SevenNet-0+D3(BJ) (machine-learned potential) predicts that LuPO4 (I41/a) has a formation energy of -3.1 eV/atom. When LuPO4 (I41/amd) is measured, the formation enthalpy is -1956 kJ/mol, or -3.378 eV/atom (powder, 298.15 K, oxide-melt solution calorimetry).